Lattice constant c: theory against experiment

2H-AgNiO2 (P63/mmc). Calculations give 12.22 Å with r2SCAN, 12.16 Å with PBEsol and 12.32 Å with PBE. Measurements give 12.237 Å (powder) and 12.25 Å (300 K, neutron powder diffraction).

Zr2Ni2Sn (P42/mnm). Calculations give 6.825 Å with r2SCAN. Experiment gives 6.801 Å (single crystal, single-crystal X-ray diffraction).

PrSF (P4/nmm). Calculations give 6.893 Å with PBEsol. Experiment gives 6.927 Å (diffraction), 6.92 Å (PbFCl type, X-ray powder diffraction), 6.88 Å (PbFCl type, X-ray powder diffraction) and 6.923 Å (diffraction).

ErCo4B4 (P42/nmc). Calculations give 6.947 Å with PBE. Experiment gives 6.989 Å (298 K).

NaTiO2 (R-3m). Calculations give 19.74 Å with PBEsol. In the lab it is 16.262 Å (295 K, powder diffraction).

La2Cu2In (P4/mbm). Calculations give 3.928 Å with PBE. Experiment gives 4.001 Å (diffraction).

UOTe (P4/nmm). Calculations give 7.391 Å with PBEsol. Experiment gives 7.49 Å (PbFCl type), 7.491 Å (PbFCl type) and 7.501 Å (PbFCl type).

Cs2Ag2TiS4 (P42/mcm). Calculations give 13.85 Å with PBE0, 13.34 Å with LDA, 13.6 Å with PBEsol, 13.8 Å with r2SCAN and 14.46 Å with RPBE. Measurements give 13.566 Å (153 K, diffraction).

Mn2FeWO6 (R3). Calculations give 13.91 Å with r2SCAN. Measurements give 13.939 Å (polycrystal, 295 K, synchrotron powder XRD).

3R-GaSe. Calculations give 24.08 Å with r2SCAN+D3(BJ), 24.5 Å with HSE06+D3, 23.8 Å with PBE+D3(BJ), 24.09 Å with r2SCAN+rVV10 and 23.99 Å with rev-vdW-DF2. Measurements give 23.86 Å (hexagonal, c = 23.86 polytype), 23.92 Å (3-layer polytype) and 23.91 Å (γ (3R)).

CaC2-type LuC2. Calculations give 6.044 Å with PBE, 6.033 Å with r2SCAN, 6.024 Å with PBE0, 6.027 Å with HSE06 and 5.948 Å with LDA. Measurements give 5.964 Å (CaC2 type, 297 K, neutron diffraction).

K2Pb2Si2O7 (P-3). Calculations give 7.842 Å with PBE. In the lab it is 7.59 Å (powder, X-ray diffraction).

Ti2ReB2 (P4/mbm). Calculations give 3.166 Å with r2SCAN and 3.14 Å with PBEsol. Experiment gives 3.189 Å (diffraction).

RbLaTa2O7 (P4/mmm). Calculations give 11.24 Å with r2SCAN and 11.18 Å with PBEsol. Measurements give 11.121 Å (tetragonal layered perovskite, powder, X-ray diffraction).

La2SbO2 (I4/mmm). Calculations give 13.86 Å with PBEsol and 14.03 Å with r2SCAN. Experiment gives 13.705 Å (anti-ThCr2Si2 type tetragonal, powder).

PrVGe3 (P63/mmc). Calculations give 5.645 Å with PBE. Measurements give 5.657 Å (polycrystal, powder X-ray diffraction).